First-principles data

Q: What does HSE06 give for NbCr3Al2C2 (niobium chromium aluminum carbide) (space group No. 156) (-3% biaxial strain parallel to (0001))?
A: The volume is 11 Å³ per atom.

Task: estimate the r²SCAN result for ordered HgSe0.75Te0.25 (space group No. 160) (+1% biaxial strain parallel to (0001)).
Answer: volume 31 Å³ per atom

Task: estimate the rigid-ion Morse (force field) result for CaSrTi2O6 (space group P4/mmm).
Answer: volume 12 Å³ per atom

Q: What does r²SCAN give for Rb7Au4H (rubidium gold hydride) (space group No. 12)?
A: The volume is 39 Å³ per atom.

Task: estimate the r²SCAN result for Zn3TiO5 (zinc titanium oxide) (space group No. 165).
Answer: volume 11 Å³ per atom

Q: What does r²SCAN give for RaPt2O6 (radium platinum oxide) (space group No. 162)?
A: The volume is 16 Å³ per atom.

Q: What does r²SCAN give for L12 TaIr3?
A: The volume is 15 Å³ per atom.
Experiment gives TaIr3 (Pm-3m) a volume of 14.70 Å³/atom (diffraction).

Q: What does r²SCAN give for TiV6Ga intermetallic (space group No. 38)?
A: The volume is 14 Å³ per atom.

Q: What does r²SCAN give for Bi4Ti3O12 (space group Cc)?
A: The volume is 13 Å³ per atom.
Measurements on Bi4Ti3O12 (Fmmm) find a volume of 12.97 Å³/atom (diffraction).

Q: What does r²SCAN give for hexagonal NbB2?
A: The volume is 9 Å³ per atom.

Q: What does r²SCAN give for AgAlCl4 (silver aluminum chloride) (space group No. 82)?
A: The volume is 28 Å³ per atom.

Task: estimate the r2SCAN+rVV10 result for KAcTe2 (potassium actinium telluride) (space group No. 194).
Answer: volume 41 Å³ per atom

Q: What does r²SCAN give for CaLa2Cu4Si4 (space group Immm)?
A: The volume is 19 Å³ per atom.

Task: estimate the r²SCAN result for Mn2FeNi9 intermetallic (space group No. 164).
Answer: volume 11 Å³ per atom

Task: estimate the PBE0 result for AlAsO3 (space group R-3).
Answer: volume 15 Å³ per atom

Q: What does r2SCAN+U give for PuCm6O12 (space group R-3)?
A: The volume is 15 Å³ per atom.